First-principles data

Task: estimate the r2SCAN+rVV10 result for ordered Sb2Te0.5Se2.5 (space group #160).
Answer: volume per atom 28.1 Å^3/atom

Task: estimate the DFT-r2SCAN result for CoGa2Nb6 (space group #189).
Answer: volume per atom 16.6 Å^3/atom

Q: What does r2SCAN+D3(BJ) give for ordered Cd0.375Hg0.625O (space group #1) (under an applied pressure of 2 GPa)?
A: The volume per atom is 14.3 Å^3/atom.

Q: What does DFT-r2SCAN give for MgPd4SnZn2 (space group #123)?
A: The volume per atom is 15.3 Å^3/atom.

Q: What does SevenNet-l3i5 (machine-learned potential) give for Ni4P2Y (space group #136)?
A: The volume per atom is 12.9 Å^3/atom.

Q: What does DFT-r2SCAN give for N8O6P6Yb3 (space group #147)?
A: The volume per atom is 11.5 Å^3/atom.

Q: What does r2SCAN+rVV10 give for S2Sb2Se (space group #166)?
A: The volume per atom is 25.3 Å^3/atom.

Task: estimate the r2SCAN+U result for a randomly substituted solid solution of NixMg1−xTiO3 (x = 0.125) (space group #148).
Answer: volume per atom 10.2 Å^3/atom

Task: estimate the DFT-r2SCAN result for F8RhSr2 (space group #12).
Answer: volume per atom 15.4 Å^3/atom

In experiments on ZnTe (P63mc) at ambient pressure, the volume is 27.59 Å³/atom (diffraction).
Q: What does DFT (LDA) give for wurtzite ZnTe (space group P63mc) (at 1 GPa)?
A: The volume per atom is 26.2 Å^3/atom.

Task: estimate the DFT-r2SCAN result for Ni15Sb4As (space group P4/mmm).
Answer: volume per atom 12.3 Å^3/atom

Q: What does optPBE-vdW give for AgCu (space group #164)?
A: The volume per atom is 15.4 Å^3/atom.

Task: estimate the PET-OMat-S (machine-learned potential) result for Co4NiS8V (space group #160).
Answer: volume per atom 14.8 Å^3/atom

Q: What does DFT-PBEsol give for ordered MnGe0.5Si0.5 (space group #4)?
A: The volume per atom is 11.8 Å^3/atom.

When HgS (F-43m) is measured, the volume is 25.05 Å³/atom (diffraction).
Task: estimate the optPBE-vdW result for β-HgS (space group F-43m).
Answer: volume per atom 27.5 Å^3/atom

Q: What does SevenNet-0 (machine-learned potential) give for CaCl5Ti (space group #15)?
A: The volume per atom is 27.3 Å^3/atom.

Task: estimate the DFT-r2SCAN result for La2O6PbSr (space group #148).
Answer: volume per atom 16.7 Å^3/atom

Q: What does PET-MAD-S 1.6 (machine-learned potential) give for ordered ScGa0.5Al1.5 (space group #166)?
A: The volume per atom is 17.5 Å^3/atom.

Task: estimate the DFT-r2SCAN result for IrMgNbZn (space group #216).
Answer: volume per atom 15.6 Å^3/atom

Q: What does DFT-r2SCAN give for Hf2NiPtSi2 (space group #160)?
A: The volume per atom is 17.2 Å^3/atom.

Q: What does r2SCAN+U give for BaCrF4 (space group #140)?
A: The volume per atom is 16.9 Å^3/atom.

As measured, CaSc2O4 (Pnma) has a volume of 12.20 Å³/atom (diffraction).
Task: estimate the DFT-r2SCAN result for CaSc2O4 (calcium scandate) (space group #63).
Answer: volume per atom 11.8 Å^3/atom

In the lab, LaBr3 (P63/m) shows a volume of 30.98 Å³/atom (diffraction).
Task: estimate the revTPSS result for hexagonal lanthanum bromide.
Answer: volume per atom 31.5 Å^3/atom

Q: What does DFT-r2SCAN give for wurtzite-derived N3PZn2?
A: The volume per atom is 10.4 Å^3/atom.